Crystal & Space group & System & Method & Remark & Result & experiment \\
\hline
Ba2AgTaO6 & Fm-3m & at 600 K & r²SCAN & - & phonon frequency at which cumulative κ_lat reaches 50% of the total 72 1/cm; phonon frequency at which cumulative κ_lat reaches 90% of the total 249 1/cm & - \\
Ag2CrO4 & Pnma & - & LDA & - & calculated band gap 0.97 eV & band gap = 1.8 eV \\
SnGe3 & Pmm2 & (110) surface, 10.6 Å film, hydrogen-capped & HSE06 & - & calculated smallest valence-to-conduction band gap at the same k-point 1.482 eV & - \\
PmTa25C26 & R-3 & - & r²SCAN & 4f levels left out & calculated band gap 0.00 eV & - \\
LiCoO2(10-14)/Si(110) interface, coincidence cell 2 & - & - & r2SCAN+rVV10 with HSE06 band edges & - & VBO (LiCoO2 relative to Si) -2.11 eV; CBO (LiCoO2 relative to Si) 1.02 eV & - \\
Ni2GaSe2S & Cc & - & r²SCAN & - & root-mean-square displacement of Ni along one axis at 298 K 0.109 Å; root-mean-square displacement of Ga along one axis at 298 K 0.101 Å; root-mean-square displacement of Se along one axis at 298 K 0.095 Å; root-mean-square displacement of S along one axis at 298 K 0.100 Å & - \\
Ti3Mn & Immm & - & r²SCAN & - & imaginary part of the interband dielectric function at 0.5 eV 44; imaginary part of the interband dielectric function at 0.75 eV 33; imaginary part of the interband dielectric function at 1 eV 35; imaginary part of the interband dielectric function at 1.25 eV 28; imaginary part of the interband dielectric function at 1.5 eV 27; imaginary part of the interband dielectric function at 2 eV 27 & - \\
P4/mbm Hf3Si2(111) on P63mc GaN(10-10) & - & - & r2SCAN+rVV10 & - & closest atomic contact across the interface 2.12 Å; dipole potential step across the interface -0.25 eV & - \\
YAu4Cu2 & I4/mmm & - & PET-OMAD-S (machine-learned potential) & - & volume 17.1 Å^3/atom & - \\
MgZrCo & Cmcm & at 6 GPa & r2SCAN+rVV10 & - & calculated band gap 0.00 eV & - \\
SrSiN2 & P2_1/c & - & HSE06 & - & calculated band gap 4.12 eV & optical gap = 4.2 eV (roughly, at an unstated temperature) \\
CaCo4Sn4Ge2 & I-42m & - & r2SCAN+SOC & - & MCA constant 0.0046 MJ/m³; E_MAE 0.0014 meV per magnetic atom & - \\
Y2RuSi2 & P4/mbm & - & r²SCAN & - & shortest Si–Si distance 2.46 Å; d_NN(Ru–Si) 2.61 Å; d_NN(Y–Si) 2.82 Å & - \\
amorphous Al65Si35 oxynitride with 25% N & - & - & r2SCAN+rVV10 & a learned potential made the glass & mass per unit volume 2.967 g/cm3; Young's modulus E 155.705 GPa; average coordination number of the cations 4.264; mean bond length ⟨d⟩ 1.778 Å; ΔE_f -2.596 eV per atom & - \\
Zn8Ga6Al & R-3 & - & r²SCAN & - & Zn 3d partial density of states at the Fermi level per eV per Zn atom 0.009; Ga 4s partial density of states at the Fermi level per eV per Ga atom 0.092; Ga 4p partial density of states at the Fermi level per eV per Ga atom 0.30; Al 3p partial density of states at the Fermi level per eV per Al atom 0.43 & - \\
BaMgSb2 & I4/mmm & - & r2SCAN+rVV10 & - & spectral width of the hyperbolic regime 1.33 eV; average interband contribution to Im(ε) in the 800–2500 nm range 4.5 & - \\